DFT results

formula & symmetry & system & method & remark & result & measured \\
\hline
Sr2TmSbO6 & P21/c & - & r²SCAN & - & incompressibility 152 GPa & - \\
La2ScZrO & P4/mmm & - & r²SCAN & - & volume-specific absorption cross-section σ_abs/V of a small sphere in H₂O (400–700 nm) 18 μm²/μm³; volume-specific absorption cross-section σ_abs/V of a small sphere in H₂O (700–1350 nm) 4.3 μm²/μm³ & - \\
CdCl2 & - & 2D slab & HSE06@PBE & - & valence band maximum below the vacuum level 8.95 eV & - \\
Sc3RhGa2 & P4/mmm & - & GGA-PBEsol & - & lowest optical-branch frequency at the BZ center (negative for an imaginary mode) 101.0 cm^-1 & - \\
Y3Mg3CuAuGa & P-6 & - & r²SCAN & - & electron occupation of the 4s subshell per gallium atom 1.3; barycentre of the filled part of the Ga 4s band referenced to the Fermi energy -6.19 eV; electron occupation of the 4p subshell per gallium atom 3.0; barycentre of the filled part of the Ga 4p band referenced to the Fermi energy -1.61 eV & - \\
In0.5Ga0.5As/In0.625Al0.375As on InP(001) & - & - & HSE06 + spin-orbit coupling & - & conduction band offset (In0.625Al0.375As relative to In0.5Ga0.5As) 0.335 eV; valence band offset (In0.5Ga0.5As relative to In0.625Al0.375As) 0.162 eV; computed Eg(In0.5Ga0.5As) 0.652 eV; computed Eg(In0.625Al0.375As) 1.149 eV & - \\
PaIBr & C2/m & - & r2SCAN+rVV10 & - & abs(m_spin) on Pa (SOC) 0.96 μB & - \\
Cd4Mg2Se5Te & Cm & - & r²SCAN & - & directionally averaged hole effective mass (harmonic mean) 0.416 m_0; Γ-point frequency of the computational cell's topmost phonon branch 291.8 cm^-1 & - \\
Na2RuO3 & C2/c & - & r2SCAN and HSE06 & - & max. polar LO freq. 662 cm^-1 & - \\
BaAgBiS3 & P21/m & - & r2SCAN+rVV10 & - & lattice vibrational free energy at 50 K 24 meV atom⁻¹; lattice vibrational free energy at 100 K 18 meV atom⁻¹; lattice vibrational free energy at 200 K -7 meV atom⁻¹; lattice vibrational free energy at 298 K -44 meV atom⁻¹; lattice vibrational free energy at 600 K -199 meV atom⁻¹; lattice vibrational free energy at 1000 K -464 meV atom⁻¹ & - \\
CaCrO4 & I41/amd & - & r²SCAN & - & principal component of the electric field gradient at the calcium site 0.98 ×10²¹ V/m²; asymmetry parameter η of the Ca EFG tensor 0.00; magnitude of the Ca quadrupole coupling constant 0.963 MHz; highest zero-field quadrupole resonance frequency of the Ca nuclei 0.206 MHz; principal component of the electric field gradient at the chromium site -1.47 ×10²¹ V/m²; asymmetry parameter η of the Cr EFG tensor 0.00 & quadrupole coupling = 0.96 MHz (for Ca, for ⁴³Ca, by solid-state nuclear magnetic resonance, on a powder) \\
SrAgSbSe3 & P21/m & - & r2SCAN and r2SCAN+rVV10 & - & ε_inf 9.84; ionic permittivity 96.9; real part of the refractive index 3.14; double refraction 0.518; sub-bandgap reflectance 0.267; electronic part of the polarisability (αel) 28.0 Å³ per formula unit & - \\
Ag4Cu4Ti2SeS7 & C2 & near configuration & vdW-DF3-opt1 & doubtful: it includes the strain energy of another functional's geometry & energy change ΔE on forming the pair from isolated defects -0.005 eV & - \\
ScMg2Co & P4mm & - & r²SCAN & - & real part ε1 of the complex permittivity for 633 nm light -0.79; Im(ε) at 633 nm 16 & - \\
HgZn2PdO4 & P2/m & - & r²SCAN & - & mean atomic volume 16.0 Å3/atom & - \\
Y2Pt9Ga & P4/mmm & - & r²SCAN & - & shear elastic modulus 68.3 GPa; Young's modulus E 184 GPa; negative ratio of transverse to axial strain 0.35; volumetric mass density 16.9 g/cc; bulk modulus −V(∂P/∂V) 200 GPa; AU 0.35 & - \\
Mn2ZnGaGe2 & Cmcm & - & HSE12s & - & DOS within ~0.4 eV of EF 0.211 states/eV per atom; spin polarisation in the vicinity of the Fermi level 15.86 %; largest single-site spin moment (m_max) 4.397 μB & - \\
cubic InP(110) covered by zinc-blende BeTe(110) & - & - & r2SCAN+rVV10 with HSE06 band edges & - & valence band offset (BeTe relative to InP) 0.03 eV; conduction band offset (BeTe relative to InP) 1.04 eV & - \\
V5S6 & P-31c & - & r²SCAN & without LO-TO splitting & highest Γ-point phonon frequency 361 cm^-1 & - \\
Cs2MgCd2Te4 & C2/m & - & r2SCAN+rVV10 & - & principal component of the electric field gradient at the cesium site -3.44 ×10²¹ V/m²; asymmetry parameter η of the Cs EFG tensor 0.57; magnitude of the Cs quadrupole coupling constant 0.285 MHz; highest zero-field quadrupole resonance frequency of the Cs nuclei 0.059 MHz; principal component of the electric field gradient at the magnesium site 2.28 ×10²¹ V/m²; asymmetry parameter η of the Mg EFG tensor 0.13 & - \\
S & P3221 & +0.75% uniaxial strain along [0001] & r2SCAN+D3(BJ) & - & mean atomic volume 24.1 Å3/atom & unstrained S (Fddd): volume = 26.15 Å³/atom (293 K, diffraction) \\
Fe2IrAl & F-43m & - & r²SCAN & - & mean atomic volume 12.8 Å3/atom & - \\
ThPt2(100) slab & I4/mmm & t_film = 6.2 Å & GGA-PBEsol & doubtful & DOS within ~0.2 eV of EF 0.431 states/eV per atom & - \\
Zr5Ir3 & P63/mcm & - & r²SCAN & - & incompressibility 168 GPa & - \\
La4SnBi2(112) slab & I-42d & - & GGA-PBEsol & - & E_surf 0.92 J m-2 & - \\
CaPd4Ga2Al & R-3m & - & r²SCAN & - & E_f -0.74 eV/atom & - \\
LuCrO3 & Pnma & - & HSE06 & - & computed band-gap energy 4.46 eV & - \\
RbSn2Cl5 & I4/mcm & electrons & r2SCAN + spin-orbit coupling & - & thermoelectric power at 300 K and a carrier density of 1e+18 cm⁻³ -512 μV K⁻¹; thermoelectric power at 300 K and a carrier density of 1e+19 cm⁻³ -314 μV K⁻¹; thermoelectric power at 300 K and a carrier density of 1e+20 cm⁻³ -124 μV K⁻¹; thermoelectric power at 300 K and a carrier density of 1e+21 cm⁻³ -70 μV K⁻¹ & - \\
YPbSn & Cmcm & - & r²SCAN & - & average net Bader charge per Y atom 1.55 e; average net Bader charge per Pb atom -0.50 e; average net Bader charge per Sn atom -1.05 e & - \\
YCo2Si2(100) slab & I4/mmm & t_film = 5.7 Å & GGA-PBEsol & - & E_surf 2.41 J m-2 & - \\
high-temperature Y(BH4)3 & - & Ca_Y & HSE06 & - & transition level ε(-/+) measured from the VBM 2.86 eV; transition level ε(-/+) measured down from the CBM 3.04 eV & - \\
MnPt9Sn2 & P4/mmm & - & r²SCAN & - & density of states at the Fermi energy 0.61 per eV per atom & - \\